Within optPBE-vdW, 1T-NbSe<sub>2</sub> [No. 164] (+1.5% [1-100] uniaxial strain) is found to have a lowest q = 0 optical phonon frequency ν<sub>opt</sub> (minus sign if imaginary) of 142.2 cm⁻¹.

Within PET-OMAD-S (machine-learned potential), Cu<sub>6</sub>In<sub>2</sub>N [No. 225] is found to have a volume of 12.9 Å³ per atom.

SrNiN<sub>3</sub> [No. 12] was studied in DFT (r2SCAN), where its incompressibility equals 45 GPa.

the Ta/AlGaN<sub>2</sub>(000-1) contact was studied in r2SCAN with HSE06 band edges (remark: this method failed its lab check), where its n-SBH equals 1.44 eV and its p-SBH equals 2.75 eV.

Within B3LYP, TlGaTe<sub>2</sub> [No. 140] is found to have a computed direct band gap of 1.67 eV.

A (11-20)-oriented surface of AuIn<sub>4</sub>Sb [No. 166] (9.2-Å-thick slab) was studied in hybrid DFT (HSE06) (remark: doubtful), where its work function Φ equals 4.11 eV.

cubic TiH<sub>2</sub> was studied in HSEsol, where its enthalpy of formation equals -0.61 eV/atom. Measurements on it find a formation enthalpy of -140 kJ/mol.

CsAgLaBr6 [C2] was studied in r2SCAN+rVV10 shifted to the HSE06 gap, where its computed excess of the optical onset over the energy gap equals 0.06 eV, its optical absorption edge at 10 μm⁻¹ (direct transitions only) equals 1.32 eV, its α<sub>direct</sub> at λ = 589 nm equals 16 per μm and its theoretical maximum power conversion efficiency of a 0.5 μm thick solar cell from direct absorption equals 18.7 %.

CeHfFe<sub>2</sub>H<sub>6</sub> [No. 166] was studied in DFT (r2SCAN), where its V<sub>zz</sub> at the H nucleus equals 0.65 ×10²¹ V/m², its quadrupole asymmetry parameter for hydrogen equals 0.48, its H quadrupolar coupling magnitude equals 0.045 MHz and its highest H NQR frequency equals 0.039 MHz.

Within DFT (r2SCAN), Na<sub>4</sub>LiOsO<sub>6</sub> [No. 12] is found to have a largest on-site spin moment (sphere-integrated) of 0.40 Bohr magnetons.

Within r2SCAN with spin–orbit coupling, Bi<sub>2</sub>CdF<sub>12</sub> [No. 2] is found to have a valence-band spin-splitting energy of 0.00 meV, a valence-band spin-splitting constant of 0.00 eV Å, a conduction-band spin splitting of 0.00 meV and a spin-splitting coefficient α for conduction electrons of 0.00 eV Å.

NaBaLaCl<sub>6</sub> [No. 143] was studied in MACE-MPA-0 (machine-learned potential), where its incompressibility equals 33 GPa.